Crystal	Symmetry	Case	Theory	Remark	Result	expt.
As3Mg2P	Cmc2_1	-	r²SCAN+D4	doubtful	average ε_∞ 9.805; static refractive index n(0) averaged over directions 3.131	-
strontium thorium hydride SrTh2H6	Immm	-	r2SCAN	-	cell volume per atom 14.2 A^3/atom	-
O3SZn4	I-42m	at 4 GPa	DD-r²SCANH	-	calculated smallest valence-to-conduction band gap at the same k-point 3.056 eV	-
intermetallic CaLa2AgAu5	Amm2	-	PET-OMat-S (machine-learned potential)	-	cell volume per atom 24.4 A^3/atom	-
mercury phosphide HgP2	Pna2_1	-	r2SCAN	-	average self-force constant of Hg 74 N/m; average self-force constant of P 189 N/m	-
intermetallic MnCo2In	Fm-3m	-	revTPSS	doubtful: it includes the strain energy of another functional's geometry	formation energy per atom 0.04 eV atom⁻¹	-
Zn2SnO4	P4122	-	r2SCAN	-	high-frequency dielectric constant ε_∞ 4.09; ionic dielectric constant 6.87; optical refractive index 2.02; birefringence δ 0.001; reflectance R (hν < E_g) 0.114; electronic polarisability 9.81 Å³ per formula unit	Zn2SnO4 (Fd-3m): electronic permittivity 4.13 (film, optical reflectance), refractive index 2
BaLaSb2Te6	P2_1/c	-	r²SCAN + SOC	-	valence-band spin splitting 0.00 meV; α (VB spin splitting) 0.00 eV Å; SOC-induced conduction-band spin splitting 0.00 meV; conduction-band spin-splitting coefficient α 0.00 eV Å	-
Li4P2S6 (lithium hexathiohypodiphosphate)	P-3m1	H interstitial (H(i)), in the growth that favours it most	r²SCAN with HSE06 band edges	further charges may be stable	formation energy (charge +1, Fermi level at VBM) 0.05 eV; formation energy (charge 0, Fermi level at VBM) 1.98 eV; formation energy (charge -1, Fermi level at VBM) 3.51 eV	-
zinc nickel tin fluoride ZnNiSnF6	P312	-	r²SCAN+U	-	magnetic moment per atom 0.00 μB/atom	-
intermetallic ScPdCu	Cmcm	-	r2SCAN	-	Pd NQCC (absolute value) 126 MHz; highest zero-field quadrupole resonance frequency of the Pd nuclei 36.5 MHz; Cu-site V_zz 4.98 ×10²¹ V/m²; η_Q(Cu) 0.03; Cu NQCC (absolute value) 26.5 MHz; highest zero-field quadrupole resonance frequency of the Cu nuclei 13.2 MHz	-
hexagonal yttrium(III) oxide	P-3m1	-1.2% uniaxial strain along [1-100]	PBEsol	-	cell volume per atom 13.2 A^3/atom	unstrained Y2O3 (Ia-3): volume 14.81 Å³/atom (diffraction)